First-principles data

Compound & Space group & Case & Method & Result & lab value \\
\hline
hcp rhenium (Re) & - & - & DFT-PBEsol & softest optical mode frequency at q = 0 (negative if unstable) 82.05 cm^-1; αV/3 (300 K) 5.505 ppm/K; in-plane (⊥ c) coefficient of linear thermal expansion at 300 K 5.955 ppm/K; linear expansion coefficient α∥c at 300 K 4.605 ppm/K; overall Grueneisen parameter (T = 300 K) 2.371; isobaric heat capacity Cp at T = 300 K 24.83 J/(mol K) & linear thermal expansion coefficient 6.48 10⁻⁶/K (hexagonal close packed, 293 K), linear thermal expansion coefficient 6.7 10⁻⁶/K (hcp (A3), in the basal plane, 293 to 773 K), linear thermal expansion coefficient 6.25 10⁻⁶/K (along c, 293 to 1200 K), Grüneisen parameter 2.44, heat capacity 25 J/(mol K) (hcp) \\
cubic MgNiP (magnesium nickel phosphide) & No. 216 & - & DFT-PBEsol & softest optical mode frequency at q = 0 (negative if unstable) 217.9 cm^-1; αV/3 (300 K) 16.39 ppm/K; overall Grueneisen parameter (T = 300 K) 2.180; isobaric heat capacity Cp at T = 300 K 70.08 J/(mol K); S_298.15 81.06 J/(mol K) & - \\
rhombohedral KScO2 (potassium scandium oxide) & No. 166 & - & DFT-PBEsol & softest optical mode frequency at q = 0 (negative if unstable) 126.7 cm^-1; αV/3 (300 K) 12.65 ppm/K; in-plane (⊥ c) coefficient of linear thermal expansion at 300 K 11.38 ppm/K; linear expansion coefficient α∥c at 300 K 15.20 ppm/K; overall Grueneisen parameter (T = 300 K) 1.588; isobaric heat capacity Cp at T = 300 K 84.24 J/(mol K) & - \\
Ti & P6/mmm & at 3 GPa & PET-OMAD-S (machine-learned potential) & softest optical mode frequency at q = 0 (negative if unstable) 127.2 cm^-1; αV/3 (300 K) 9.965 ppm/K; in-plane (⊥ c) coefficient of linear thermal expansion at 300 K 6.489 ppm/K; linear expansion coefficient α∥c at 300 K 16.92 ppm/K; overall Grueneisen parameter (T = 300 K) 1.518; isobaric heat capacity Cp at T = 300 K 23.46 J/(mol K) & Ti (P6/mmm) at ambient pressure: linear thermal expansion coefficient 8.36 10⁻⁶/K (polycrystal, 300 K, X-ray diffraction), linear thermal expansion coefficient 8.44 10⁻⁶/K (polycrystal, in the basal plane, 300 K, X-ray diffraction), linear thermal expansion coefficient 8.25 10⁻⁶/K (polycrystal, along c, 300 K, X-ray diffraction); Ti (P63/mmc) at ambient pressure: Grüneisen parameter 1.15 (295 K, from tabulated expansion); Ti (alpha, hexagonal, P63/mmc) at ambient pressure: heat capacity 24.9 J/(mol K) (288 K, commercially pure) \\